Calculated properties

Task: estimate the r²SCAN+rVV10 shifted to the HSE06 gap result for triclinic C₂₄H₃₀N₈O₆S₂ (P-1, no. 2).
Answer: computed absorption onset relative to the band gap 0.79 eV, direct absorption onset at α = 10 μm⁻¹ 3.23 eV, α at 589 nm (direct transitions only) 0.00 per μm and ideal solar conversion efficiency of a 0.5 micron thick PV cell without phonon-assisted absorption 4.7 %

Q: What does DFT-r2SCAN give for orthorhombic PdMo₅V₆ (Immm, no. 71)?
A: The ρ × λ (worst axis) is 13.8 ×10⁻¹⁶ Ω m².

Q: What does DFT-r2SCAN give for LaPtAl11 (C2/m)?
A: The Im ε_inter at ħω = 0.5 eV is 166, the Im ε_inter at ħω = 0.75 eV is 108, the Im ε_inter at ħω = 1 eV is 77, the Im ε_inter at ħω = 1.25 eV is 62, the Im ε_inter at ħω = 1.5 eV is 47 and the Im ε_inter at ħω = 2 eV is 28.

Q: What does DFT-HSE06 give for a (101)-oriented surface of antimonselite (Sb₂Se₃) (top layer Se, then Se, from the bulk band edges)?
A: The surface electron affinity (EA) is 4.71 eV.
When Sb2Se3 (Pnma) is measured, the surface electron affinity is 4.15 eV.

Q: What does strained cells' stresses (r²SCAN) give for tetragonal ordered AlSb₀.₅P₀.₅ (I-42d, no. 122)?
A: The P-wave modulus (AMSET input) is 126 GPa.

Task: estimate the DFT-r2SCAN result for orthorhombic Sc₂S₃ (Fddd, no. 70) (-1.6% uniaxial strain parallel to [001]).
Answer: computed lowest direct bandgap 1.312 eV
As measured, Sc2S3 (Fddd) has an optical gap of 2.53 eV (at an unstated temperature, by diffuse reflectance, on a powder).

Task: estimate the r²SCAN with HSE06 band edges result for a Pb monovacancy (VPb) in tetragonal PbTeO₃ (growth conditions giving the lowest defect formation energy) (remark: further charges may be stable).
Answer: energy of defect formation with the Fermi level at the gap centre 1.66 eV

Q: What does r²SCAN+U give for rhombohedral Al₃CoO₆ (R3, no. 146) (600 K)?
A: The size of cubic forces relative to harmonic forces in per cent for classical thermal motion is 16, the percent of heat-carrying phonon scattering due to four-phonon processes is 5 and the percentage contribution of tunneling to thermal conductivity is 5.

Q: What does r²SCAN+U give for NaZnCrO4 (I-4)?
A: The basal-plane hole effective mass is 2.5 m0 and the hole effective mass along the c axis is 20 m0.

Q: What does r²SCAN + spin-orbit coupling give for electrons in In2MoO6 (P42/mnm)?
A: The (PF/τ)_max (300 K) is 3.9 ×10¹⁰ W/(m K² s), the (PF/τ)_max (600 K) is 11 ×10¹⁰ W/(m K² s) and the (PF/τ)_max (900 K) is 19 ×10¹⁰ W/(m K² s).

Q: What does HSE06 + spin-orbit coupling give for hole-type charge carriers in trigonal Zn₂SrAs₂ (P-3m1, no. 164)?
A: The (PF/τ)_max (300 K) is 4.1 ×10¹⁰ W/(m K² s), the (PF/τ)_max (600 K) is 14 ×10¹⁰ W/(m K² s) and the (PF/τ)_max (900 K) is 29 ×10¹⁰ W/(m K² s).

Task: estimate the r²SCAN+rVV10 result for triclinic Ir₂CoS₅ (P-1, no. 2).
Answer: maximum local moment m_max 0.79 μB, Js 0.10 T, magnitude of the spin polarization at the Fermi level 81 % and lowest energy among non-FM spin configurations, referenced to FM 9 meV per magnetic atom

Task: estimate the DD-RSH-CAM result for a Sb monovacancy (VSb) in trigonal Mg₂BaSb₂ (P-3m1, no. 164) (remark: further charges may be stable).
Answer: (+1/0) thermodynamic transition level above the valence band edge 1.44 eV and (+1/0) thermodynamic transition level below the conduction band edge 0.02 eV

Q: What does r²SCAN+rVV10 with HSE06 band edges give for ZrOS(110) (P2₁3) grown on SrTiO₃(110) (Pm-3m)?
A: The valence band offset Ev(ZrOS) − Ev(SrTiO₃) is 1.62 eV and the conduction band offset Ec(ZrOS) − Ec(SrTiO₃) is 1.77 eV.

Task: estimate the DFT-r2SCAN result for hexagonal NbKO₂ (P-6m2, no. 187).
Answer: atomic volume 12.6 Å3/atom

Q: What does DFT-PBEsol give for tetragonal Sr₄Si₃O₁₀ (I4/mmm, no. 139)?
A: The atomic volume is 10.7 Å3/atom.

Q: What does r²SCAN+rVV10 give for monoclinic Ce₄BaS₈ (C2/m, no. 12)?
A: The occupation n_5p per Ba atom is 6.0, the occupied Ba 5p band center relative to the Fermi level is -13.12 eV, the occupation n_5d per Ce atom is 1.9, the occupation n_4f per Ce atom is 1.1, the occupied Ce 4f band center relative to the Fermi level is -0.84 eV and the occupation n_3p per S atom is 4.7.

Task: estimate the DFT-r2SCAN result for orthorhombic Pd₃Ba₃Ge (Cmcm, no. 63).
Answer: principal component of the electric field gradient at the germanium site -2.79 ×10²¹ V/m², asymmetry parameter of the electric field gradient at Ge 0.68, magnitude of CQ(Ge) 13.2 MHz and highest zero-field quadrupole resonance frequency of the Ge nuclei 2.12 MHz

Task: estimate the DFT-r2SCAN result for tetragonal Ga₈Ca (I4/mmm, no. 139).
Answer: hyperbolic window width 0.00 eV and mean interband ε″ (800–2500 nm) 95

Q: What does DFT-r2SCAN give for ζ′-SnAu₅?
A: The dω_max/dP is 3.3 cm-1/GPa, the Gruneisen parameter of the highest phonon mode is 3.20, the minimum mode Grüneisen parameter γ_min (ω ≥ 50 cm-1) is 3.2 and the K0 is 129 GPa.

Q: What does DFT-r2SCAN give for CaLuS2 (P4/mmm) (remark: without LO-TO splitting)?
A: The highest-frequency Γ mode without LO–TO splitting is 335 cm⁻¹.

Q: What does DFT-r2SCAN give for monoclinic ScAs₃O₉ (Cc, no. 9)?
A: The elastic modulus c44 is 30.3 GPa, the elastic modulus c55 is 28.2 GPa, the elastic modulus c66 is 40.9 GPa, the elastic modulus c15 is -11.3 GPa, the elastic modulus c25 is -2.4 GPa and the elastic modulus c35 is -2.8 GPa.

Q: What does MACE-MPA-0 (machine-learned potential) give for monoclinic Pt₅Pd (C2/m, no. 12)?
A: The atomic volume is 15.6 Å3/atom.

Q: What does DFT-r2SCAN give for tetragonal Ca₄SiO₂ (P4/nmm, no. 129)?
A: The ρ is 2.74 g/cm3, the energy relative to the most stable decomposition products is 70 meV/atom and the energy of cohesion is 4.69 eV/atom.